monoclinic CuAgGa₂O₄ (copper silver gallium oxide) [P2/m] was studied in PBEsol, where its linear CTE α_avg (300 K) equals 7.420 10⁻⁶/K, its Grüneisen coefficient at a temperature of 300 K equals 1.190, its isobaric heat capacity at 300 K equals 159.20 J/(mol K) and its entropy at 298.15 K equals 177.68 J/(mol K).
Within PET-OMAD-S (machine-learned potential), hexagonal VP (vanadium phosphide) [P6̄m2] is found to have a linear CTE α_avg (300 K) of 7.385 10⁻⁶/K, a Grüneisen coefficient at a temperature of 300 K of 1.432, an isobaric heat capacity at 300 K of 41.40 J/(mol K) and an entropy at 298.15 K of 35.84 J/(mol K).
In the lab, SnMg2 (Fm-3m) shows a linear thermal expansion coefficient of 15 10⁻⁶/K (293 K), a Grüneisen parameter of 1.27 (high-temperature value, thermal expansion), a heat capacity of 72.5 J/(mol K) (300 K) and a standard entropy of 24.25 cal/(mol K) (298 K). cubic SnMg₂ was studied in PBEsol, where its linear CTE α_avg (300 K) equals 16.63 10⁻⁶/K, its Grüneisen coefficient at a temperature of 300 K equals 1.443, its isobaric heat capacity at 300 K equals 72.21 J/(mol K) and its entropy at 298.15 K equals 103.89 J/(mol K).
When NiO (Fm-3m) is measured, the linear thermal expansion coefficient is 9.98 10⁻⁶/K (298 K, provisionally recommended instantaneous coefficient), the heat capacity is 10.6 cal/(mol K) (298 K) and the standard entropy is 9.08 cal/(mol K) (298.15 K, low-temperature calorimetry). When NiO (trigonal, R-3m) is measured, the Grüneisen parameter is 1.391 (single crystal, 296 K, ultrasonic pulse). Within PBEsol, tetragonal NiO (nickel oxide) [P4₂/mmc] is found to have a linear CTE α_avg (300 K) of 5.314 10⁻⁶/K, a Grüneisen coefficient at a temperature of 300 K of 1.007, an isobaric heat capacity at 300 K of 37.00 J/(mol K) and an entropy at 298.15 K of 33.26 J/(mol K).
tetragonal LuBiV₂O₈ (lutetium bismuth vanadium oxide) [I4̄m2] was studied in PET-OMAD-S (machine-learned potential), where its linear CTE α_avg (300 K) equals 13.61 10⁻⁶/K, its in-plane (⊥ c) coefficient of linear thermal expansion at 300 K equals 14.83 10⁻⁶/K, its αc at 300 K equals 11.17 10⁻⁶/K, its Grüneisen coefficient at a temperature of 300 K equals 2.070, its isobaric heat capacity at 300 K equals 238.2 J/(mol K) and its entropy at 298.15 K equals 280.7 J/(mol K).
LaCu2Si2 [Fmmm] was studied in PET-OMAD-S (machine-learned potential), where its linear CTE α_avg (300 K) equals 11.50 10⁻⁶/K, its Grüneisen coefficient at a temperature of 300 K equals 1.574, its isobaric heat capacity at 300 K equals 117.00 J/(mol K) and its entropy at 298.15 K equals 157.55 J/(mol K).
Experimentally, CdTe (F-43m) has a linear thermal expansion coefficient of 4.9 10⁻⁶/K (300 K), a heat capacity of 50.4 J/(mol K) (300 K) and a standard entropy of 100.4 J/(mol K) (298 K). Experimentally, CdTe (zincblende, F-43m) has a Grüneisen parameter of -0.85 (low-temperature limit, from thermal expansion). orthorhombic CdTe (cadmium telluride) [Cmc2₁] was studied in r²SCAN, where its linear CTE α_avg (300 K) equals 4.946 10⁻⁶/K, its Grüneisen coefficient at a temperature of 300 K equals 0.524, its isobaric heat capacity at 300 K equals 48.86 J/(mol K) and its entropy at 298.15 K equals 95.86 J/(mol K).
Measurements on Ca2V2O7 (P-1) find a heat capacity of 50.08 cal/(mol K) (298 K) and a standard entropy of 52.7 cal/(mol K) (298 K). monoclinic Ca₂V₂O₇ (calcium vanadium oxide) [C2/m] was studied in r²SCAN, where its linear CTE α_avg (300 K) equals 2.830 10⁻⁶/K, its Grüneisen coefficient at a temperature of 300 K equals 0.314, its isobaric heat capacity at 300 K equals 204.1 J/(mol K) and its entropy at 298.15 K equals 221.9 J/(mol K).
tetragonal ordered Hf₀.₅Zr₀.₅H₂ [P4/mmm] was studied in PBEsol, where its linear CTE α_avg (300 K) equals 5.476 10⁻⁶/K, its Grüneisen coefficient at a temperature of 300 K equals 1.291, its isobaric heat capacity at 300 K equals 29.526 J/(mol K) and its entropy at 298.15 K equals 37.11 J/(mol K).
Within PET-OMAD-S (machine-learned potential), defect chalcopyrite Al₂HgSe₄ is found to have a linear CTE α_avg (300 K) of 8.495 10⁻⁶/K, a Grüneisen coefficient at a temperature of 300 K of 0.596, an isobaric heat capacity at 300 K of 161.84 J/(mol K) and an entropy at 298.15 K of 258.09 J/(mol K).
Within PET-OMAD-S (machine-learned potential), cubic perovskite NbBaO₃ [Pm3̄m] is found to have a linear CTE α_avg (300 K) of 7.010 10⁻⁶/K, a Grüneisen coefficient at a temperature of 300 K of 1.494, an isobaric heat capacity at 300 K of 103.40 J/(mol K) and an entropy at 298.15 K of 111.85 J/(mol K).
NaCl-type SnAs (at 4 GPa) was studied in PET-OMAD-S (machine-learned potential), where its linear CTE α_avg (300 K) equals 13.33 10⁻⁶/K, its Grüneisen coefficient at a temperature of 300 K equals 1.913, its isobaric heat capacity at 300 K equals 49.56 J/(mol K) and its entropy at 298.15 K equals 82.88 J/(mol K).
Within PBEsol, YCu [Pm-3m] is found to have a linear CTE α_avg (300 K) of 12.97 10⁻⁶/K, a Grüneisen coefficient at a temperature of 300 K of 1.490, an isobaric heat capacity at 300 K of 50.38 J/(mol K) and an entropy at 298.15 K of 86.08 J/(mol K).
When AlNi (Pm-3m) is measured, the linear thermal expansion coefficient is 15.1 10⁻⁶/K (B2 (CsCl type)), the heat capacity is 45.9 J/(mol K) (300 K) and the standard entropy is 54.1 J/(mol K) (cubic, 298 K). Within r²SCAN, B2 AlNi is found to have a linear CTE α_avg (300 K) of 10.58 10⁻⁶/K, a Grüneisen coefficient at a temperature of 300 K of 1.853, an isobaric heat capacity at 300 K of 45.52 J/(mol K) and an entropy at 298.15 K of 49.96 J/(mol K).
Experimentally, MoC (phase not stated) has a linear thermal expansion coefficient of 5.7 10⁻⁶/K (293 to 1273 K), a heat capacity of 30.88 J/(mol K) (298.15 K) and a standard entropy of 34.309 J/(mol K) (298 K). Within r²SCAN, gamma-MoC [P6̄m2] is found to have a linear CTE α_avg (300 K) of 3.932 10⁻⁶/K, a Grüneisen coefficient at a temperature of 300 K of 1.518, an isobaric heat capacity at 300 K of 35.20 J/(mol K) and an entropy at 298.15 K of 26.88 J/(mol K).
Within r²SCAN, chalcopyrite BeGeP₂ is found to have a linear CTE α_avg (300 K) of 4.766 10⁻⁶/K, a Grüneisen coefficient at a temperature of 300 K of 0.697, an isobaric heat capacity at 300 K of 78.84 J/(mol K) and an entropy at 298.15 K of 77.56 J/(mol K).
Within r²SCAN, ilmenite-type SnMgO₃ is found to have a linear CTE α_avg (300 K) of 7.132 10⁻⁶/K, a Grüneisen coefficient at a temperature of 300 K of 1.255, an isobaric heat capacity at 300 K of 93.55 J/(mol K) and an entropy at 298.15 K of 79.85 J/(mol K).
rhombohedral KLaTe₂ (potassium lanthanum telluride) [R3̄m] was studied in PBEsol, where its linear CTE α_avg (300 K) equals 18.42 10⁻⁶/K, its Grüneisen coefficient at a temperature of 300 K equals 1.359, its isobaric heat capacity at 300 K equals 100.16 J/(mol K) and its entropy at 298.15 K equals 187.08 J/(mol K).
When RbI (Fm-3m) is measured, the linear thermal expansion coefficient is 38 10⁻⁶/K (295 K, compiled room-temperature measurements), the Grüneisen parameter is 1.511 (rock salt, single crystal, 298 K), the heat capacity is 12.5 cal/(mol K) (298 K) and the standard entropy is 118.4 J/(mol K) (298 K). Within r²SCAN, NaCl-type RbI is found to have a linear CTE α_avg (300 K) of 39.12 10⁻⁶/K, a Grüneisen coefficient at a temperature of 300 K of 1.601, an isobaric heat capacity at 300 K of 52.32 J/(mol K) and an entropy at 298.15 K of 117.12 J/(mol K).
Within PBEsol, LaY2AlN [P4/mmm] is found to have a linear CTE α_avg (300 K) of 7.851 10⁻⁶/K, a Grüneisen coefficient at a temperature of 300 K of 1.177, an isobaric heat capacity at 300 K of 117.25 J/(mol K) and an entropy at 298.15 K of 164.25 J/(mol K).
In experiments on YVO4 (I41/amd), the linear thermal expansion coefficient is 7.3 10⁻⁶/K and the heat capacity is 104 J/(mol K) (single crystal, 300 K). tetragonal YVO₄ (yttrium vanadium oxide) [I4₁/amd] was studied in PBEsol, where its linear CTE α_avg (300 K) equals 3.812 10⁻⁶/K, its Grüneisen coefficient at a temperature of 300 K equals 0.664, its isobaric heat capacity at 300 K equals 111.72 J/(mol K) and its entropy at 298.15 K equals 115.50 J/(mol K).
Experimentally, InTe (I4/mcm) has a heat capacity of 50.68 J/(mol K) (298.15 K, adiabatic calorimetry) and a standard entropy of 25.26 cal/(mol K) (298 K). NaCl-type InTe was studied in PBEsol, where its linear CTE α_avg (300 K) equals 19.93 10⁻⁶/K, its Grüneisen coefficient at a temperature of 300 K equals 2.053, its isobaric heat capacity at 300 K equals 51.62 J/(mol K) and its entropy at 298.15 K equals 99.88 J/(mol K).
trigonal Zr-Sc-Al compound Zr₂ScAl₉ [P3̄m1] was studied in PBEsol, where its linear CTE α_avg (300 K) equals 11.43 10⁻⁶/K, its Grüneisen coefficient at a temperature of 300 K equals 1.601, its isobaric heat capacity at 300 K equals 274.8 J/(mol K) and its entropy at 298.15 K equals 290.5 J/(mol K).
rock-salt YS [Fm-3m] was studied in r²SCAN, where its linear CTE α_avg (300 K) equals 11.54 10⁻⁶/K, its Grüneisen coefficient at a temperature of 300 K equals 1.911, its isobaric heat capacity at 300 K equals 47.22 J/(mol K) and its entropy at 298.15 K equals 60.46 J/(mol K).